Simulation summary

rubidium uranium fluoride (RbUF6) (No. 148) by SevenNet-0 (machine-learned potential) (remark: without LO-TO splitting) → highest Γ-point phonon frequency 557 1/cm
ReB2-type WB2 by r2SCAN → volume per atom 9.5 Å³ per atom; vs experiment: WB2 (P6/mmm): volume 8.03 Å³/atom (diffraction)
hafnium zirconium titanium oxide (HfZr2TiO) (No. 123) by r2SCAN → hafnium 5d density of states at the Fermi energy per eV per hafnium atom 1.15, zirconium 4d density of states at the Fermi energy per eV per zirconium atom 0.80, titanium 3d density of states at the Fermi energy per eV per titanium atom 1.26, oxygen 2p density of states at the Fermi energy per eV per oxygen atom 0.034
Sr2NiWO6 (I4/m), (101) surface, ending in half a plane of Ni over O by r2SCAN+U → magnetization integrated within the sphere around each topmost Ni atom 1.52 μ_B
AsSe2 (C2/m), at 4 GPa by rev-vdW-DF2 → volume per atom 22.5 Å³ per atom
Mg3Ru2ZnSn3 intermetallic (No. 189) by r2SCAN → absorptive part of the interband relative permittivity at 0.5 eV 40, absorptive part of the interband relative permittivity at 0.75 eV 29, absorptive part of the interband relative permittivity at 1 eV 20, absorptive part of the interband relative permittivity at 1.25 eV 20, absorptive part of the interband relative permittivity at 1.5 eV 19, absorptive part of the interband relative permittivity at 2 eV 18
BaAuZn2 (R-3m), on the lattice of BaPdZn2 by HSE06 → lowest ω_opt(Γ) (< 0 if imaginary) 25.74 1/cm
ZnAlON (No. 31) by G₀W₀@r2SCAN → one-shot GW band gap 4.34 eV
thallium strontium yttrium chloride (TlSrYCl6) (No. 163) by r2SCAN+rVV10 → effective mass of holes in the a–b plane 0.95 m₀, hole mass parallel to the c-axis 1.0 m₀
Zr3Ru intermetallic (No. 223) by HSE06 (remark: doubtful: it includes the strain energy of another functional's geometry) → E_form -0.13 eV/atom
aluminum chromium selenide (AlCrSe3) (No. 36) by r2SCAN+rVV10 shifted to the HSE06 gap → theoretical optical absorption onset relative to E_g 0.45 eV, E_onset (direct absorption, α = 10/μm) 2.08 eV, α_direct at λ = 589 nm 11 per μm, maximum theoretical PV efficiency for a 0.5-micrometer-thick absorber (direct absorption only) 19.9 %
zinc nickel oxide (ZnNi4O8) (No. 166) by spin-polarised G₀W₀@HSE06 (with r2SCAN+U's spin-orbit coupling added) → exchange splitting of the conduction band minimum from G0W0 on top of HSE06 including spin-orbit coupling 0.00 eV, fundamental gap from one-shot GW on top of HSE06 including spin–orbit effects 1.63 eV, E(lowest empty d) − E_CBM (G₀W₀/HSE06 + SOC) 0.00 eV
Be2Zn5Se2Te5 (No. 160) by HSE06 (remark: doubtful: it includes the strain energy of another functional's geometry) → E_form -0.60 eV/atom
Sr5LaIn6 intermetallic (No. 65) by r2SCAN → intraband plasma frequency 3.99 eV, rms electron group velocity at E_F 5.99 ×10⁵ m/s, ρ·λ 19.8 ×10⁻¹⁶ Ω m², ω_p,min 3.62 eV, largest principal plasma frequency 4.39 eV, ρ × λ (best axis) 17.2 ×10⁻¹⁶ Ω m²
Sr2MgPd4In3 intermetallic (No. 115) by r2SCAN → unscreened free-electron (Drude) plasma energy 4.80 eV, minimum unscreened ħω_p over polarizations 3.97 eV, lowest plasmon energy 10.31 eV, plasmonic quality factor −ε_1/ε_2 at 633 nm 1.1, α_s (opaque sample) 29 %, VLT (10 nm film) 45 %
zirconium cobalt germanide (Zr4Co7Ge6) (No. 229) by r2SCAN → maximum atomic magnetic moment μ_max 1.16 μ_B, μ_0M 0.05 T, absolute value of the spin polarization at E_F 94 %, min(E_non-FM) − E_FM -18 meV per magnetic atom